When PdIn5S8 [F-43m, cubic] is calculated with r2SCAN, the density of states at the Fermi energy is 0.34 per eV per atom.
When BaCu2Ga2 [C2/c] is calculated with r2SCAN, the magnitude of C_Q(Cu) is 26.6 MHz, the frequency of the uppermost Cu NQR line is 14.9 MHz, the electric field gradient (EFG) V_zz at gallium nuclei is 7.15 ×10²¹ V/m², the EFG asymmetry parameter η at the Ga site is 0.60, the magnitude of C_Q(Ga) is 29.5 MHz and the frequency of the uppermost Ga NQR line is 15.6 MHz.
When CdSe(110) (F-43m) on top of ZrO2(110) (Fm-3m) is calculated with r2SCAN+rVV10, the work of interfacial separation is 0.738 J/m^2, the closest atomic contact across the interface is 2.26 Å and the potential step due to the interface dipole is 1.82 eV.
We ran r2SCAN on In at the Ga position (5-fold site) in LaGa6 [P4/nbm, tetragonal] (1 in every 24 substituted) and found that its D(E) averaged from about 0.4 eV below to about 0.4 eV above E_F is 0.232 states/eV per atom.
We ran r2SCAN on Na3SbO3 [I-43m, cubic] and found that its real part of the refractive index is 1.796 and its Miller's delta is 0.020 pm/V.
We ran r2SCAN on AcMgON [Pca2_1, orthorhombic] and found that its conduction-band effective mass is 0.86 m0.
When K2HfO3 [P63/mcm] is calculated with r2SCAN, the mean atomic volume is 15.1 Å^3/atom.
We ran r2SCAN on SnGe7C4 [P3m1, trigonal] (under uniaxial strain of -0.5% in the [11-20] direction) and found that its average lateral strain is 0.114 %.
We ran r2SCAN+rVV10 on CsBaNbSe4 [P2_1/m, monoclinic] and found that its average net Bader charge per Cs atom is 0.82 e, its average net Bader charge per Ba atom is 1.47 e, its average net Bader charge per Nb atom is 1.67 e and its average net Bader charge per Se atom is -0.99 e.
When Y4IrSe3 [Cmmm, orthorhombic] is calculated with PBEsol, the D(E) averaged from about 0.4 eV below to about 0.4 eV above E_F is 0.585 states/eV per atom.
We ran r2SCAN on beta-Al2TiO5 [Cmcm] and found that its mean linear expansion coefficient α at 100 K is 2.2 ppm/°C, its mean linear expansion coefficient α at 200 K is 5.2 ppm/°C, its mean linear expansion coefficient α at 300 K is 6.9 ppm/°C, its mean linear expansion coefficient α at 400 K is 7.9 ppm/°C, its mean linear expansion coefficient α at 500 K is 8.5 ppm/°C and its mean linear expansion coefficient α at 700 K is 9.1 ppm/°C. As measured, Al2TiO5 (Cmcm) has a linear thermal expansion coefficient of 1 10⁻⁶/K (303 to 873 K, technical ceramic, not fully dense).
We ran B1WC on LiHfPtAl [F-43m, cubic] (lattice fixed to that of LiHfPtIn) and found that its theoretical E_g (direct) is 2.519 eV.
We ran PBEsol on Y3SnB [Pm-3m, cubic] and found that its bulk modulus B is 70 GPa.
When Hf3In5 [Pmmm] is calculated with WC, the theoretical VBM–CBM gap is 0.00 eV.
We ran SOGGA on In3BAs3Sb [Pm, monoclinic] and found that its Debye temperature Θ_D from the average sound velocity is 222.4 K.
We ran r2SCAN on MgYAuGa [F-43m, cubic] (under uniaxial strain of +1% in the [110] direction) and found that its lowest Γ-point phonon frequency excluding acoustic modes (imaginary reported as negative) is 80.80 cm^-1.
When RbAmPS4 [P21/m] is calculated with r2SCAN+rVV10, the conduction-band effective mass is 0.74 m0.
We ran non-SCC DFTB (tight binding) on keatite (SiO2) and found that its mean atomic volume is 13.4 Å^3/atom. As measured, it has a volume of 13.22 Å³/atom (293 K, diffraction).
We ran r2SCAN+U, scaled to measurement on LiMgZnBeScSe5 [Pm, monoclinic] (ion: Mn2+) and found that its Mn²⁺ emission energy (r2SCAN+U) is 1.73 eV.
We ran r2SCAN+rVV10 on Si(100) (Fd-3m) on top of NaCl(100) (Fm-3m) and found that its work of interfacial separation is 0.372 J/m^2, its closest atomic contact across the interface is 2.82 Å and its potential step due to the interface dipole is 1.97 eV.
We ran a dielectric-dependent hybrid + SOC on the β-(Al0.375Ga0.625)2O3/β-Al1.25In0.5Ga0.25O3 interface grown on β-Al1.25In0.5Ga0.25O3(001) (remark: this method failed a lab check: barrier for holes) and found that its valence band lineup (β-(Al0.375Ga0.625)2O3 measured from β-Al1.25In0.5Ga0.25O3) is 0.088 eV.
We ran MACE-MPA-0 (machine-learned potential) on FeCoNi2B4 [Pm, monoclinic] (under uniaxial strain of -3% in the [100] direction) and found that its mean atomic volume is 7.8 Å^3/atom.
We ran r2SCAN+rVV10 on AgTeSe2 [Pmn21] and found that its 4p-projected electron count per Se site in the occupied bands is 4.5 and its centre of gravity of the occupied Se 4p states with respect to the Fermi energy is -2.78 eV.
When C6H8Br2Cl4N4Pd [C2/c, monoclinic] is calculated with r2SCAN+rVV10 shifted to the HSE06 gap, the n(0) is 1.76, the high-frequency relative permittivity is 3.11, the refractive index at a wavelength of 589 nm is 1.80, the long-wavelength refractive-index anisotropy is 0.219, the Δn at 589 nm is 0.246 and the ν_d is 27.